DFT results

| Formula | Space group | Functional | Remark | Result | observed |
|---|---|---|---|---|---|
| CuZrGe | Pnma, No. 62 | r²SCAN | metallic, and in good metals electrons carry most of the heat | κ_el at room temperature from the Wiedemann–Franz relation 21 W/m·K; K/μ 1.85; longitudinal acoustic velocity 5.66 km s⁻¹; transverse sound velocity 3.17 km s⁻¹; Debye-averaged speed of sound 3.53 km s⁻¹; Debye temperature θ_D 416 K; κ_min 1.0 W/m·K | - |
| Fe6Si2B | P-62m, No. 189 | r²SCAN | metallic, and in good metals electrons carry most of the heat | κ_e at room temperature (Wiedemann–Franz, PBEsol) 27 W/m·K; K/μ 1.99; longitudinal acoustic velocity 7.07 km s⁻¹; transverse sound velocity 3.88 km s⁻¹; Debye-averaged speed of sound 4.33 km s⁻¹; Debye temperature θ_D 585 K; κ_min 1.7 W/m·K | - |
| RuNdSi2 | P2_1/m, No. 11 | r²SCAN | metallic, and in good metals electrons carry most of the heat | κ_el at room temperature from the Wiedemann–Franz relation 21 W/m·K; K/μ 2.00; longitudinal acoustic velocity 5.73 km s⁻¹; transverse sound velocity 3.14 km s⁻¹; Debye-averaged speed of sound 3.50 km s⁻¹; Debye temperature θ_D 394 K; κ_min 0.96 W/m·K | - |
| SrAg2SnSi | I4mm | r²SCAN | metallic, and in good metals electrons carry most of the heat | κ_e at room temperature (Wiedemann–Franz, PBEsol) 60 W/m·K; K/μ 2.02; longitudinal acoustic velocity 4.10 km s⁻¹; transverse sound velocity 2.24 km s⁻¹; Debye-averaged speed of sound 2.50 km s⁻¹; Debye temperature θ_D 263 K; κ_min 0.59 W/m·K | - |
| W2N | P63/mmc | Boltzmann equation in r2SCAN+rVV10 | without scattering by electrons; metallic, and in good metals electrons carry most of the heat; the lattice part leaves out scattering by electrons, so may be too high | charge-carrier thermal conductivity LσT at room temperature calculated with r²SCAN 33.00 W/m·K; max/min LTC anisotropy at room temperature (DFT-r2SCAN + BTE) 3.48; lowest principal lattice thermal conductivity at room temperature from the phonon Boltzmann equation with r2SCAN force constants 48.64 W/m·K; lattice thermal conductivity (κ_xx + κ_yy + κ_zz)/3 at room temperature (r2SCAN, BTE) 129.05 W/m·K; average lattice thermal conductivity at room temperature for a grain size of 20 nm (r2SCAN+rVV10) 16.96 W/m·K | - |
| Sn2Rh | I4/mcm, No. 140 | r²SCAN | metallic, and in good metals electrons carry most of the heat | κ_el at room temperature from the Wiedemann–Franz relation 39 W/m·K; K/μ 2.24; longitudinal acoustic velocity 4.53 km s⁻¹; transverse sound velocity 2.39 km s⁻¹; Debye-averaged speed of sound 2.68 km s⁻¹; Debye temperature θ_D 295 K; κ_min 0.71 W/m·K | - |
| Sc5As4S | Immm | r²SCAN | metallic, and in good metals electrons carry most of the heat | κ_el at room temperature from the Wiedemann–Franz relation 41 W/m·K; K/μ 1.44; longitudinal acoustic velocity 6.25 km s⁻¹; transverse sound velocity 3.75 km s⁻¹; Debye-averaged speed of sound 4.15 km s⁻¹; Debye temperature θ_D 456 K; κ_min 1.0 W/m·K | - |
| Ti6Si2B | P-62m, No. 189 | r²SCAN | metallic, and in good metals electrons carry most of the heat | κ_el at room temperature from the Wiedemann–Franz relation 26 W/m·K; K/μ 1.41; longitudinal acoustic velocity 8.27 km s⁻¹; transverse sound velocity 5.00 km s⁻¹; Debye-averaged speed of sound 5.52 km s⁻¹; Debye temperature θ_D 673 K; κ_min 1.7 W/m·K | - |
| RhNi3Sc4 | Pmmm, No. 47 | r²SCAN | metallic, and in good metals electrons carry most of the heat | κ_el at room temperature from the Wiedemann–Franz relation 78 W/m·K; K/μ 2.44; longitudinal acoustic velocity 5.65 km s⁻¹; transverse sound velocity 2.91 km s⁻¹; Debye-averaged speed of sound 3.26 km s⁻¹; Debye temperature θ_D 386 K; κ_min 1.0 W/m·K | - |
| Mg3RhCu2 | P4/mmm | r²SCAN | metallic, and in good metals electrons carry most of the heat | κ_el at room temperature from the Wiedemann–Franz relation 110 W/m·K; K/μ 1.90; longitudinal acoustic velocity 5.21 km s⁻¹; transverse sound velocity 2.90 km s⁻¹; Debye-averaged speed of sound 3.23 km s⁻¹; Debye temperature θ_D 389 K; κ_min 1.0 W/m·K | - |
| D019 titanium trialuminide | - | r²SCAN | metallic, and in good metals electrons carry most of the heat | κ_el at room temperature from the Wiedemann–Franz relation 32 W/m·K; K/μ 1.49; longitudinal acoustic velocity 7.92 km s⁻¹; transverse sound velocity 4.72 km s⁻¹; Debye-averaged speed of sound 5.22 km s⁻¹; Debye temperature θ_D 622 K; κ_min 1.5 W/m·K | TiAl3 (I4/mmm): Debye temperature = 681 K (single crystal, 295 K, from elastic constants, ultrasonic velocities) |
| Pd2NiTe2 | Ibam, No. 72 | r²SCAN | metallic, and in good metals electrons carry most of the heat | κ_el at room temperature from the Wiedemann–Franz relation 19 W/m·K; K/μ 3.59; longitudinal acoustic velocity 3.78 km s⁻¹; transverse sound velocity 1.70 km s⁻¹; Debye-averaged speed of sound 1.92 km s⁻¹; Debye temperature θ_D 216 K; κ_min 0.57 W/m·K | - |
| Ru6ZrP4 | P-6m2, No. 187 | r²SCAN | metallic, and in good metals electrons carry most of the heat | κ_el at room temperature from the Wiedemann–Franz relation 12 W/m·K; K/μ 2.47; longitudinal acoustic velocity 6.68 km s⁻¹; transverse sound velocity 3.43 km s⁻¹; Debye-averaged speed of sound 3.84 km s⁻¹; Debye temperature θ_D 478 K; κ_min 1.3 W/m·K | - |
| Ti5CN4 | Immm, No. 71 | r²SCAN | metallic, and in good metals electrons carry most of the heat | κ_el at room temperature from the Wiedemann–Franz relation 41 W/m·K; K/μ 1.41; longitudinal acoustic velocity 10.3 km s⁻¹; transverse sound velocity 6.23 km s⁻¹; Debye-averaged speed of sound 6.89 km s⁻¹; Debye temperature θ_D 965 K; κ_min 2.8 W/m·K | - |
| Rh4ZnSi2 | P4/mmm | r²SCAN | metallic, and in good metals electrons carry most of the heat | κ_el at room temperature from the Wiedemann–Franz relation 150 W/m·K; K/μ 2.30; longitudinal acoustic velocity 6.21 km s⁻¹; transverse sound velocity 3.26 km s⁻¹; Debye-averaged speed of sound 3.64 km s⁻¹; Debye temperature θ_D 455 K; κ_min 1.2 W/m·K | - |
| Zr6N | P-31m, No. 162 | r²SCAN | metallic, and in good metals electrons carry most of the heat | κ_el at room temperature from the Wiedemann–Franz relation 8.1 W/m·K; K/μ 1.97; longitudinal acoustic velocity 5.40 km s⁻¹; transverse sound velocity 2.97 km s⁻¹; Debye-averaged speed of sound 3.31 km s⁻¹; Debye temperature θ_D 359 K; κ_min 0.84 W/m·K | - |
| TiIr2Cu | P4/mmm | r²SCAN | metallic, and in good metals electrons carry most of the heat | κ_el at room temperature from the Wiedemann–Franz relation 27 W/m·K; K/μ 2.28; longitudinal acoustic velocity 5.24 km s⁻¹; transverse sound velocity 2.76 km s⁻¹; Debye-averaged speed of sound 3.08 km s⁻¹; Debye temperature θ_D 383 K; κ_min 1.0 W/m·K | - |
| Zr2Ta3W | R-3m | r²SCAN | metallic, and in good metals electrons carry most of the heat | κ_el at room temperature from the Wiedemann–Franz relation 12 W/m·K; K/μ 3.80; longitudinal acoustic velocity 4.25 km s⁻¹; transverse sound velocity 1.88 km s⁻¹; Debye-averaged speed of sound 2.12 km s⁻¹; Debye temperature θ_D 233 K; κ_min 0.61 W/m·K | - |
| Ir2V5Ta | P-4m2, No. 115 | r²SCAN | metallic, and in good metals electrons carry most of the heat | κ_el at room temperature from the Wiedemann–Franz relation 40 W/m·K; K/μ 1.94; longitudinal acoustic velocity 5.96 km s⁻¹; transverse sound velocity 3.30 km s⁻¹; Debye-averaged speed of sound 3.67 km s⁻¹; Debye temperature θ_D 453 K; κ_min 1.2 W/m·K | - |
| IrMgTb4 | F-43m, No. 216 | r²SCAN | metallic, and in good metals electrons carry most of the heat | κ_el at room temperature from the Wiedemann–Franz relation 3.1 W/m·K; K/μ 2.27; longitudinal acoustic velocity 3.30 km s⁻¹; transverse sound velocity 1.74 km s⁻¹; Debye-averaged speed of sound 1.95 km s⁻¹; Debye temperature θ_D 193 K; κ_min 0.42 W/m·K | - |
| monoclinic V6C5 | C2/m, No. 12 | r²SCAN | metallic, and in good metals electrons carry most of the heat | κ_el at room temperature from the Wiedemann–Franz relation 24 W/m·K; K/μ 1.34; longitudinal acoustic velocity 9.32 km s⁻¹; transverse sound velocity 5.70 km s⁻¹; Debye-averaged speed of sound 6.29 km s⁻¹; Debye temperature θ_D 878 K; κ_min 2.5 W/m·K | - |
| Zn2AuRh | P4/mmm, No. 123 | r²SCAN | metallic, and in good metals electrons carry most of the heat | κ_el at room temperature from the Wiedemann–Franz relation 100 W/m·K; K/μ 2.49; longitudinal acoustic velocity 4.56 km s⁻¹; transverse sound velocity 2.33 km s⁻¹; Debye-averaged speed of sound 2.61 km s⁻¹; Debye temperature θ_D 320 K; κ_min 0.87 W/m·K | - |
| ordered Hf0.5Zr0.5B2 | Pmmm, No. 47 | r²SCAN | metallic, and in good metals electrons carry most of the heat | κ_el at room temperature from the Wiedemann–Franz relation 140 W/m·K; K/μ 1.02; longitudinal acoustic velocity 8.20 km s⁻¹; transverse sound velocity 5.35 km s⁻¹; Debye-averaged speed of sound 5.86 km s⁻¹; Debye temperature θ_D 808 K; κ_min 2.3 W/m·K | - |
| Ga2VNb3C2 | P3m1, No. 156 | r²SCAN | metallic, and in good metals electrons carry most of the heat | κ_el at room temperature from the Wiedemann–Franz relation 26 W/m·K; K/μ 1.61; longitudinal acoustic velocity 6.70 km s⁻¹; transverse sound velocity 3.90 km s⁻¹; Debye-averaged speed of sound 4.33 km s⁻¹; Debye temperature θ_D 537 K; κ_min 1.4 W/m·K | - |